Computed values

SrNi5Sn2 in Immm; DFT (r2SCAN); resistivity times mean free path along worst axis: 16.1 ×10⁻¹⁶ Ω m²
WCrRh₆ in #123; DFT (r2SCAN); wavelength (dip in reflectance): 470 nm; reflectance (dip in reflectance): 66 %
RuCuZn6 in Cmmm; DFT (r2SCAN); quadrupole coupling size (Cu): 15.0 MHz; highest NQR line (Cu): 7.65 MHz
Sr₃ZnPtO₆ in #167; HSE06+D3; formation energy: -2.18 eV per atom
TaNbW₂ in #225; rSCAN; volume: 16.8 Å³ per atom
Zn₃WN₄ in #121; PET-MAD-S 1.6 (machine-learned potential); lowest optical phonon at the zone centre (negative if imaginary): 157.1 cm⁻¹
PbCdBr₂I₂ in #12, +1.12% shear strain between [010] and [001]; rVV10; lowest optical phonon at the zone centre (negative if imaginary): 29.57 cm⁻¹
Na₃US₄ in #65; DFT (r2SCAN); mean Bader basin volume (Na): 9.3 Å³; mean Bader basin volume (U): 18.6 Å³; mean Bader basin volume (S): 33.7 Å³
C12H2F8N2S4 in P21/c; r2SCAN+rVV10; hole mass (along b): 3.3 m_e; hole mass (at 4° from the normal to the bc plane): 14 m_e; hole mass (at 4° from c): 36 m_e
YTaB₄ in #191; DFT (r2SCAN); plasma frequency: 4.65 eV; rms Fermi velocity: 7.77 ×10⁵ m/s; resistivity times mean free path: 18.5 ×10⁻¹⁶ Ω m²; lowest plasma frequency: 3.68 eV; highest plasma frequency: 5.06 eV; resistivity times mean free path along best axis: 15.7 ×10⁻¹⁶ Ω m²
Mn₄Pt₁₅Ga in #123; DFT (r2SCAN); volume: 14.9 Å³ per atom
brannerite-type ZnV2O6 in C2/m, Ho on Zn's site, in the growth that favours it most; r2SCAN with HSE06 band edges (remark: further charges may be stable); formation energy with Fermi level at valence band top (charge +1): -1.73 eV; formation energy with Fermi level at valence band top (charge 0): 1.05 eV
BaPt₃Cu₂ in #191; DFT (r2SCAN); shear modulus: 61.9 GPa; Young's modulus: 162 GPa; Poisson ratio: 0.31; density: 13 g/cm³; hydrostatic bulk modulus: 140 GPa; universal anisotropy index: 0.02
Ba2SnN2 in Cmce; DFT (r2SCAN); states at the Fermi level per eV per atom of its element (Ba 5d): 0.029; states at the Fermi level per eV per atom of its element (Sn 5s): 0.019; states at the Fermi level per eV per atom of its element (Sn 5p): 0.065; states at the Fermi level per eV per atom of its element (N 2p): 0.083
AlPSe₃ in #12; r2SCAN+D3(BJ); computed widest gap near the Fermi level: 0.908 eV; computed gap between filled and empty levels: 0.908 eV
Ti₃MnPd₄ in #123; DFT (r2SCAN); log moment slope with log volume: 1.70; hydrostatic bulk modulus: 131 GPa
C13H13CuN3O3 in P21; r2SCAN+rVV10; volume: 9.8 Å³ per atom
Cu₃Ag in #129; DFT (r2SCAN); bulk modulus: 142 GPa
ZrNbAs in #139; DFT (r2SCAN); nearest neighbours (Nb–Nb): 2.76 Å; nearest neighbours (Zr–As): 2.77 Å
CaNi(SeO₄)₂ in #148; r2SCAN+U; field gradient Vzz (Ca): 0.116 ×10²¹ V/m²; field gradient's asymmetry (Ca): 0.00; quadrupole coupling size (Ca): 0.115 MHz; highest NQR line (Ca): 0.025 MHz; field gradient Vzz (Ni): -0.69 ×10²¹ V/m²; field gradient's asymmetry (Ni): 0.00
beta-SnB₄O₇(110) surface, outermost layer O, subsurface Sn, from the bulk band edges; DFT (r2SCAN); surface ionization energy: 6.45 eV
Ac₃Be₂CrO₈ in #164; r2SCAN+U; sizes of spin moments (with spin-orbit coupling, Cr): 2.40 μB
Hf2MoN3 in Immm; SG4; formation energy: -1.39 eV per atom
NiCu₇ in #139; DFT (PBEsol); volume: 11.2 Å³ per atom
hexagonal CdS; vdW-DF-cx; volume: 25.2 Å³ per atom [lab value: volume = 25.12 Å³/atom (diffraction)]
SrCaRu₂O₆ in #26; DFT (r2SCAN); net magnetic moment: 0.40 μB per atom
SrFe₃Si₂ in #194; DFT (r2SCAN); states at the Fermi level per eV per atom of its element (Sr 4d): 0.34; states at the Fermi level per eV per atom of its element (Fe 3d): 0.58; states at the Fermi level per eV per atom of its element (Si 3p): 0.22
Gd₂Pt₃InGa₄ in #36; DFT (r2SCAN); shear modulus: 42.0 GPa; Young's modulus: 113 GPa; Poisson ratio: 0.34; density: 11.5 g/cm³; hydrostatic bulk modulus: 117 GPa; universal anisotropy index: 0.11
Heusler Co₂FeSi; HSEsol; density of states within about 0.2 eV of the Fermi level: 0.113 states/eV per atom; spin polarisation near the Fermi level: 100 %; shear modulus (Hill average): 137.0 GPa; Young's modulus (Hill average): 345.1 GPa; elastic constant C11: 371.5 GPa; elastic constant C12: 172.8 GPa
Nb₄Au in #69; DFT (r2SCAN); nearest neighbours (Au–Au): 2.80 Å; nearest neighbours (Nb–Nb): 2.80 Å
SrNb₂O₄ in #57; DFT (r2SCAN); rms displacement along one axis at 298 K (Sr): 0.075 Å; rms displacement along one axis at 298 K (Nb): 0.049 Å; rms displacement along one axis at 298 K (O): 0.067 Å
ZrGeTe₄ (010)/strontium fluoride (111) heterojunction, lattice match 2; r2SCAN+rVV10 with HSE06 band edges; valence offset (film less substrate): 4.64 eV; conduction offset (film less substrate): -3.79 eV